Simulation summary

Within GGA-PBEsol, trigonal AlBNP in P3m1 (+1.6% isotropic strain within the (0001) plane) is found to have a lowest optical phonon frequency at Γ (imaginary shown as negative) of 175.8 cm⁻¹, an isotropic average of the lattice thermal conductivity tensor at 300 K of 159.9 W/(m K), a lattice contribution to the thermal conductivity normal to the c axis at 300 K of 184.1 W/(m K), a lattice contribution to the c-axis thermal conductivity at 300 K of 111.5 W/(m K) and a κ_l,avg (300 K, no isotope scattering) of 163.2 W/(m K).

Within SevenNet-l3i5 (machine-learned potential), hexagonal HfMoN₂ in P-6m2 is found to have an elastic stiffness c44 of 123.5 GPa, a polycrystalline Poisson's ratio ν (Hill average) of 0.371, an aggregate compressional wave velocity V_P of 6.747 km s⁻¹, a polycrystalline transverse sound velocity of 3.059 km s⁻¹ and a Debye temperature (elastic) of 461.2 K.

Within GGA-PBE, cubic AuHg₃ in Pm-3m is found to have a ΔH_f of 0.2 eV per atom.

double perovskite Ba₂LuSbO₆ was studied in DD-r²SCANH with spin-orbit coupling, where its calculated band gap equals 6.7 eV.

RuCuAl2 in P4/mmm was studied in r²SCAN (remark: without LO-TO splitting), where its maximum zone-center phonon frequency (no LO-TO splitting) equals 421 cm⁻¹.

rocksalt TiN (-1% strain applied along the [111] axis) was studied in r²SCAN, where its calculated band gap equals 0.0 eV. Experimentally, unstrained TiN (rock-salt (B1), Fm-3m) has a band gap of 0 eV (a metal, no gap).

Within r²SCAN+D4, trigonal CuTiSbTe₂ in P-3m1 is found to have a crystal density of 6.48 g/cm³, a decomposition energy (negative if stable) of 114 meV atom⁻¹ and a N(E_F) of 0.49 per eV per atom.

Within HSE03, hexagonal Li₂InGaO₄ in P-6m2 is found to have a calculated minimum direct energy gap of 3.238 eV.

Within r²SCAN, of the electrons alone, at long wavelengths, tetragonal SrTiN₂ in P4/nmm is found to have an optical index n of 2.692 and a birefringence magnitude of 0.176.

hexagonal Tl₃VO₄ in P6₃ was studied in r²SCAN+rVV10, where its total magnetic moment per atom equals 0.0 μ_B/atom.

Within VASP (PBEsol with hybrid band edges), Ge:Tl ([Tl] = 10^17.7 cm⁻³) grown at 400 °C is found to have a dopant chemical potential relative to saturation of 0.635 eV.

Within r²SCAN, hexagonal Fe₃Sb in P6₃/mmc is found to have a crystal density of 8.36 g/cm³, an energy of cohesion of 4.06 eV per atom and a N(E_F) of 0.461 per eV per atom.

Within optB86b-vdW, body-centered cubic Nb (+0.75% isotropic strain within the (001) plane) is found to have a DOS within ~0.2 eV of E_F of 1.514 states/eV per atom, a Fermi-surface average of v_F of 5.594 10⁵ m/s, a Drude plasma energy ħω_p averaged over directions of 9.328 eV, a basal-plane Drude plasma energy ħω_p of 9.275 eV, a free-carrier plasma energy in the c direction of 9.432 eV and an orientation-averaged ρλ product of 3.849 10⁻¹⁶ Ω m². Experimentally, unstrained Nb (Im-3m) has a plasma energy of 7.21 eV (from infrared Drude fit, optical), a plasma energy of 7.91 eV (from infrared Drude fit, optical) and a product of resistivity and mean free path of 3.7 10⁻¹⁶ Ω m² (the empirical constant of Goodman and Kuhn).

Within GGA-PBE, L12 Ni₃Ge (+1.6% strain applied along the [111] axis) is found to have a Fermi-surface average of v_F of 1.578 10⁵ m/s, an E_strained − E_unstrained of 2.265 meV atom⁻¹ and a uniaxial tensile stress (negative in compression) of 4.044 GPa.

Within GGA-PBE, trigonal Hf₂S₃Se in P3m1 (+3% isotropic strain within the (0001) plane) is found to have a CBM effective mass of 0.69 m0.

tetragonal Li₇F in P4/nmm was studied in r²SCAN+rVV10, where its total magnetic moment per atom equals 0.0 μ_B/atom.